YZrSi2 [Amm2] by DFT (r2SCAN) -> N(EF) 0.38 per eV per atom
HfSn2S5Se [Cm], at 0.5 GPa by TASK (remark: doubtful) -> directionally averaged hole effective mass (harmonic mean) 0.580 m0
HfZr3Bi2P2 [P3m1] by DFT (r2SCAN) -> atomic volume 21.8 Å^3/atom
CrAu14Sb [Amm2] by DFT (r2SCAN) -> mean Cr Bader volume 11.8 Å³, mean Au Bader volume 18.2 Å³, mean Sb Bader volume 19.1 Å³
Ba6TeSe2S3 [C2/m] by r2SCAN+rVV10 -> mean Ba Bader volume 28.4 Å³, mean Te Bader volume 50.9 Å³, mean Se Bader volume 43.7 Å³, mean S Bader volume 38.8 Å³
AgAlTe2(110)/CdZnTe2(112) [zincblende (110)] stack, fit 2 by r2SCAN+rVV10 with HSE06 band edges (remark: not checked against measurements) -> valence band discontinuity ΔEv (positive if higher in AgAlTe2) -0.07 eV, conduction band discontinuity ΔEc (positive if higher in AgAlTe2) 0.36 eV
VInAsF6 [P3], on the lattice of VInSbF6 by DFT (r2SCAN) -> lowest zone-center optical phonon frequency (negative if imaginary) 78.27 cm^-1
TiAl/O-terminated diamond(111) by DFT (r2SCAN) -> γ_int -6.20 J/m^2
Al2Ga2N2AsSb [Pmm2] by DFT (PBEsol) -> calculated band gap 0.00 eV
Y4Rh3Pt [P4/mmm], neutral Rh vacancy (site 3 of 3), 32-atom cell, from the pure elements by DFT (PBEsol) -> formation enthalpy 1.44 eV
GdTa0.375Nb0.625O4 [C2/c], random mixed crystal by hybrid DFT (HSE06) -> calculated band gap 5.30 eV
SrBi2O6 [P6_3/mcm] by DFT (r2SCAN) -> Pugh's ratio B/G 2.59, compressional wave velocity 4.30 km/s, transverse elastic wave velocity vt 2.17 km/s, vm 2.44 km/s, T_Debye 287 K, κL,min 0.75 W/mK
Gd2BiO2(001) on Sr2TiO4(001) by r2SCAN+rVV10 -> shortest distance across the interface 2.25 Å, interfacial dipole energy 2.88 eV
Rb2SrNpTe4 [P2/m] by r2SCAN+rVV10 -> calculated Eg^dir 0.72 eV, calculated band gap with SOC 0.50 eV
ziesite (copper pyrovanadate), at 300 K by DFT (r2SCAN) -> cubic-to-harmonic force ratio in percent at classical thermal displacements 16
Fe2Ni3Ag [P4/mmm] by DFT (PBEsol) -> lowest zone-center optical phonon frequency (negative if imaginary) 87.90 cm^-1
Y3Sb2As [I4/mmm] by r2SCAN+rVV10 -> interband imaginary permittivity ε″ at 3 eV 11, interband imaginary permittivity ε″ at 5 eV 11
MnCrNbO6 [P4_2nm] by r2SCAN + SOC -> orbital moment of Cr for c-axis magnetisation -0.027 Bohr magnetons, Cr orbital moment for magnetization along the a axis -0.025 Bohr magnetons
beta-gallium nitride, -1% biaxial strain in the (110) plane by PBEsol+D3(BJ) -> atomic volume 11.5 Å^3/atom; vs lab value: unstrained GaN (P63mc): volume = 11.52 Å³/atom (diffraction)
SrMg4Ge2 [P4_2/mnm] by DFT (r2SCAN) -> elastic shear modulus 33.8 GPa, E 82.4 GPa, lateral contraction ratio ν 0.22, ρ_calc 3.41 g cm⁻³, hydrostatic bulk modulus 48.6 GPa, universal anisotropy index A^U 0.11
NbP(101) on As2Se3(010) by r2SCAN+rVV10 (remark: this method failed a lab check: work of separation) -> W_sep 1.95 J/m^2
ZnCo2F6 [P-31m] by hybrid DFT (HSE06) -> high-frequency relative permittivity 2.41, index of refraction 1.55, birefringence 0.048, normal-incidence reflectance below the band gap 0.047, electronic polarisability 7.82 Å³ per formula unit
stannite Cu2HgSnTe4 by PET-OMAD-S (machine-learned potential) -> shear modulus (VRH average) 16.66 GPa, isotropic Young's modulus in the Voigt–Reuss–Hill (VRH) scheme 44.84 GPa, elastic tensor component C11 61.69 GPa, elastic tensor component C12 43.04 GPa, elastic tensor component C13 41.32 GPa, elastic tensor component C33 61.41 GPa
indium gallium zinc oxide [R3m], Pb-on-Zn substitution, in the growth that favours it most by r2SCAN with HSE06 band edges (remark: further charges may be stable) -> E_form at the VBM (q = +2) -2.42 eV, E_form at the VBM (q = 0) 1.68 eV